Computed values

tetragonal CoCu3Al4 [P4/mmm]
functional: optB88-vdW
total magnetic moment per atom: 0.0 μB per atom

triclinic C16H19NO [P-1]
functional: r2SCAN+rVV10
effective electron mass at 3° to the a* axis: 5.9 m0
effective mass m_n* for electrons 24° away from [01−1]: 10 m0
effective mass m_n* for electrons 3° away from [011]: 16 m0

hexagonal Zr4MoN3 [P63/mmc]
functional: DFT (PBEsol)
mean density of states in a window of roughly ±0.4 eV centred on E_F: 0.643 states/eV per atom

zinc-blende BeSe [F-43m], -2.4% biaxial strain in the (111) plane
functional: HSE06 hybrid DFT
remark: without LO-TO splitting
maximum zone-center phonon frequency (no LO-TO splitting): 548 cm-1
experiment: BeSe (F-43m): highest zone-centre phonon 501 cm⁻¹ (film, Raman scattering)

trigonal TaRu8Rh19(0001) [P3m1]
functional: RPBE
E_ads(N) from RPBE: -0.13 eV
E_ads(O) from RPBE: 0.53 eV
RPBE adsorption energy of N relative to that of O: -0.65 eV

tetragonal ScFeRh4Al2 [P4/mmm]
functional: r2SCAN meta-GGA
enthalpy of formation: -0.9 eV atom⁻¹

Ba2AlTe4 [P21/m]
functional: r2SCAN+rVV10
bulk modulus K: 30 GPa

LiTaOsPb [F-43m]
functional: DFT-LDA
hole effective mass (harmonic mean over directions): 0.470 m0